Computed values

When ZnTe in No. 181 is calculated with PBEsol, the electron band mass is 0.05 m_e. Experimentally, ZnTe (F-43m) has an electron mass of 0.13 m_e.

We ran r2SCAN+U on MoO(PO4) in P-1 and found that its electron band mass is 1.90 m_e.

We ran r2SCAN+D3(BJ) on C6N6O3 in P21 and found that its electron band mass is 2.62 m_e.

When Mg2GeO4 in Fd-3m is calculated with HSE06 with spin-orbit coupling where it matters, the electron band mass is 0.36 m_e.

We ran r2SCAN+rVV10 on RbNaCdTe2 in No. 119 and found that its electron band mass is 0.20 m_e.

When CaCuAs in No. 194 is calculated with r²SCAN, the electron band mass is 0.77 m_e.

We ran r²SCAN on Ba2PmAg5S6 in No. 12 and found that its electron band mass is 0.60 m_e.

When Ba3Ge4P6 in No. 11 is calculated with r2SCAN+rVV10, the electron band mass is 0.40 m_e.

When half-Heusler TiCoAs in F-43m is calculated with PBEsol, the electron band mass is 2.71 m_e.

We ran r2SCAN+rVV10 on C12H26N8O10Pt in No. 2 and found that its electron band mass is 3.60 m_e.

When Ca2ScGaSe5 in Cmc21 is calculated with r²SCAN, the electron band mass is 0.57 m_e.

When BaSr3Cu2Si4O14 in No. 8 is calculated with PBEsol (remark: doubtful: the gap is so narrow that the bands may be inverted), the electron band mass is 1.41 m_e.

When Cu2CdGeTeSe3 in Cm is calculated with r2SCAN+rVV10, the electron band mass is 0.06 m_e.

When Mg2GaPN4 in No. 31 is calculated with r²SCAN, the electron band mass is 0.32 m_e.

When SrCO3 in R3m is calculated with BEEF-vdW, the electron band mass is 0.88 m_e.

When C6Al2Cl10N2S4 in No. 2 is calculated with r2SCAN+D4 (remark: doubtful), the electron band mass is 2.14 m_e.